Simulation summary

crystal; theory; calculated bandgap [eV]; expt.
vacancy-ordered double perovskite Cs₂TeCl₆; HSE; 3.44; optical gap 2.51 eV (powder, optical absorption edge)